Calculated properties

C₂₁H₁₅FO₂ (space group P2₁, No. 4) by r2SCAN+rVV10 → average electron effective mass 11.00 m0
Ti2Ni-type Hf₂Co by r2SCAN meta-GGA → electric field gradient Vzz at Co 6.10 ×10²¹ V/m², Co-site field-gradient asymmetry parameter 0.00, Co quadrupolar coupling magnitude 61.9 MHz, max. NQR freq. (Co) 13.3 MHz
ZrAgAl (space group Cmcm) by r2SCAN meta-GGA (remark: metallic, and in good metals electrons carry most of the heat) → K/G 2.22, longitudinal elastic wave velocity (vl) 5.13 km s⁻¹, transverse sound velocity 2.72 km s⁻¹, vm 3.04 km s⁻¹, Debye characteristic temperature 343 K, lower limit of lattice thermal conductivity 0.84 W m-1 K-1
MgHgCd₂S₄ (space group I-42m, No. 121), magnesium vacancy by HSE06 hybrid DFT → charge-state transition level (4+/2+) referenced to the VBM 0.27 eV, charge-state transition level (4+/2+) under the CBM 1.94 eV, charge-state transition level (2+/0) referenced to the VBM 0.88 eV, charge-state transition level (2+/0) under the CBM 1.34 eV, charge-state transition level (0/2−) referenced to the VBM 1.37 eV, charge-state transition level (0/2−) under the CBM 0.85 eV
MoS₃ (molybdenum trisulfide) (space group Pnma, No. 62), biaxial ε∥ = +2.4%, (001) plane by rev-vdW-DF2 → directional harmonic mean hole mass ⟨1/mh*⟩⁻¹ 1.061 m0, strain energy 4.566 meV/atom, mean in-plane stress σ∥ (positive = tensile) 1.385 GPa
W₂SeS₃ (space group Pm, No. 6), vanadium-on-tungsten substitution, Wyckoff 1b, (x, y, z) = (0.49, 0.5, 1.0) by r2SCAN+rVV10 with HSE06 band edges → charge-state transition level (0/−) referenced to the VBM 0.10 eV, charge-state transition level (0/−) under the CBM 1.44 eV
Ca₂Ti₃O₈ (space group C2/m, No. 12), antisite titanium on the calcium sublattice by r2SCAN with HSE06 band edges (remark: further charges may be stable) → charge-state transition level (3+/2+) referenced to the VBM 0.83 eV, charge-state transition level (3+/2+) under the CBM 3.59 eV, charge-state transition level (2+/+) referenced to the VBM 3.62 eV, charge-state transition level (2+/+) under the CBM 0.80 eV
Zr₈Pd₃In (space group P4/mmm, No. 123) by r2SCAN meta-GGA → elastic stiffness constant C11 187 GPa, elastic stiffness constant C12 80.0 GPa, elastic stiffness constant C13 107 GPa, elastic stiffness constant C33 129 GPa, elastic stiffness constant C44 66.3 GPa, elastic stiffness constant C66 42.0 GPa
orthorhombic holmium orthoferrite by HSEsol → heat of formation -2.9 eV atom⁻¹ [measured: formation enthalpy = -1364 kJ/mol (298.15 K, solid-state electrochemical cells and DSC)]
Nb2GaC MAX phase (space group P63/mmc) by r2SCAN meta-GGA → D_calc 7.69 g/cm3, energy above the convex hull of competing phases -16 meV/atom, cohesive energy of the solid 6.43 eV atom⁻¹, total DOS at the Fermi energy 0.43 per eV per atom [measured: density = 7.73 g/cm³]
Pb₂SnCdTe₄ (space group R-3m, No. 166) by r2SCAN meta-GGA → volume per atom 32 Å³/atom
KSrFeAmO₆ (space group F-43m, No. 216) by r2SCAN+U → Sr quadrupolar coupling magnitude 4.29 MHz, max. NQR freq. (Sr) 0.715 MHz, electric field gradient Vzz at Fe -5.14 ×10²¹ V/m², Fe-site field-gradient asymmetry parameter 0.00, electric field gradient Vzz at O 7.54 ×10²¹ V/m², O-site field-gradient asymmetry parameter 0.62
TlYO3 (space group R-3) by r2SCAN shifted to the HSE06 gap → direct absorption onset at α = 1 μm⁻¹ 3.21 eV, calculated blueshift of the absorption onset from the bandgap 0.28 eV, direct absorption onset at α = 10 μm⁻¹ 3.79 eV, linear absorption coefficient (direct transitions, 589 nm) 0.00 per μm, maximum theoretical PV efficiency for a 0.5-micrometer-thick absorber (direct absorption only) 2.4 %
C₆H₄S₄ (space group P2₁/c, No. 14) by r2SCAN+rVV10 → hull distance 290 meV/atom, cohesive energy of the solid 4.65 eV atom⁻¹, D_calc 1.80 g/cm3
FrKSnO3 (space group C2/c) by r2SCAN meta-GGA → electric field gradient Vzz at Fr 27.5 ×10²¹ V/m², Fr-site field-gradient asymmetry parameter 0.50, electric field gradient Vzz at K -1.95 ×10²¹ V/m², K-site field-gradient asymmetry parameter 0.93, K quadrupolar coupling magnitude 2.85 MHz, max. NQR freq. (K) 1.62 MHz
Hf₃C₂N (space group Immm, No. 71) by r2SCAN meta-GGA → TCR at 300 K 0.48 % per K, specific electrical resistance at 77 K 1.0 μΩ-cm, 8 nm wire resistivity at 300 K along the best of three axes 19 μΩ-cm, current-weighted average electron MFP ⟨ℓ⟩ at 300 K 13 nm, τ_Drude (300 K) 13 fs, electronic part of the thermal conductivity at 300 K derived from the electrical resistivity via the W–F law 65 W m-1 K-1
Ca₄AuGe₃ (space group Pmm2, No. 25) by r2SCAN meta-GGA → unscreened Drude plasma energy 2.41 eV, unscreened plasma energy (minimum over polarisation directions) 1.15 eV, first (lowest) plasmon energy 12.22 eV, solar absorptance αs (opaque) 56 %, visible transmittance T_vis at a film thickness of 10 nm 32 %, width of the hyperbolic frequency range 0.22 eV
YCo₄B (space group P6/mmm, No. 191), (10-10) surface plane, outermost layer Y₂Co₂, subsurface CoB and, on the other side, outermost layer CoB, subsurface 4 Co by r2SCAN meta-GGA → average surface energy 2.14 J/m2, mean direction-averaged surface stress (tensile positive) 1.8 N/m
La₃HfBi₅ (space group P6₃/mcm, No. 193), (11-20) surface plane, outermost layer Bi, subsurface 2 La by r2SCAN+rVV10 → direction-averaged surface stress (tensile positive) 0.8 N/m
ZrPd₂O₆ (space group P-31m, No. 162), iridium-on-palladium substitution, 1 of 6 replaced by SevenNet-0 (machine-learned potential) → substitution energy -1.6 eV
KSnS₃ (space group P-1, No. 2) by DFT (PBEsol) → directional harmonic mean hole mass ⟨1/mh*⟩⁻¹ 1.617 m0, GH 8.37 GPa, Hill Young's modulus EH 21.69 GPa, Poisson's ratio from the Hill-averaged bulk and shear moduli 0.296, longitudinal sound velocity vl (polycrystalline) 3.051 km s⁻¹
Ca₂Mg₂Zn (space group Cmc2₁, No. 36) by r2SCAN meta-GGA → lightness (L*) 88, CIELAB a* 1, CIE b* 3, CIELAB chroma C* 3
BiGaSnO₅ (space group C2/c, No. 15) by r2SCAN meta-GGA → Ga–O nearest-neighbor distance 1.83 Å, Sn–O nearest-neighbor distance 2.00 Å, Bi–O nearest-neighbor distance 2.24 Å
Lu₂TaN₃O (space group Immm, No. 71) by MACE-MPA-0 (machine-learned potential) → volume per atom 13 Å³/atom
V₃Rh₅Pd (space group P6₃/mcm, No. 193) by r2SCAN meta-GGA → Pd quadrupolar coupling magnitude 60.6 MHz, max. NQR freq. (Pd) 18.2 MHz
V₅Cr₃ (space group P4/mmm, No. 123) by r2SCAN meta-GGA → logarithmic volume derivative of the magnetic moment 7.66
Mg₂KAlTe₄ (space group I-42m, No. 121) by DD-r2SCANH → calculated lowest direct bandgap 3.180 eV
rock-salt yttrium antimonide (space group Fm-3m, No. 225) by r2SCAN + SOC (remark: The undoped crystal's own electrons and holes change the coefficient by 10 μV/K or more up to 10²¹ per cm³ at 300 K, up to 10²¹ at 600 K and up to 10²¹ at 900 K, and the second set's often at heavier doping and lower temperature too. Those values, of which some even have their sign reversed, hang on the overlap, and on giving electrons and holes the same relaxation time. r2SCAN can close a real gap. HSE06 gives these bands no gap) → undoped thermopower S at 300 K with relaxation time inversely proportional to the DOS -4 μV K⁻¹, undoped thermopower S at 600 K with relaxation time inversely proportional to the DOS -7 μV K⁻¹, undoped thermopower S at 900 K with relaxation time inversely proportional to the DOS -9 μV K⁻¹
Li₂PuSbS₄ (space group P2/m, No. 10) by r2SCAN meta-GGA → number of 3p electrons per sulfur atom in filled states 4.8, occupied S 3p band center relative to the valence band maximum -3.12 eV
AgVP₂S₆ (space group P2/c, No. 13), neutral silver vacancy, Ag-rich growth conditions by r2SCAN+rVV10 → formation energy 1.1 eV
La₂PdPtSi₄ (space group Amm2, No. 38) by r2SCAN meta-GGA → La 5d projected DOS at the Fermi level (states/eV per La atom) 0.46, La 4f projected DOS at the Fermi level (states/eV per La atom) 0.086, Pd 4d projected DOS at the Fermi level (states/eV per Pd atom) 0.19, Pt 5d projected DOS at the Fermi level (states/eV per Pt atom) 0.18, Si 3p projected DOS at the Fermi level (states/eV per Si atom) 0.25
Ba₄Cu₃Ge₂₀ clathrate by B3LYP (remark: perhaps far from converged in the k-mesh) → Debye characteristic temperature 224 K [measured: Debye temperature = 283 K (clathrate, X-ray powder diffraction)]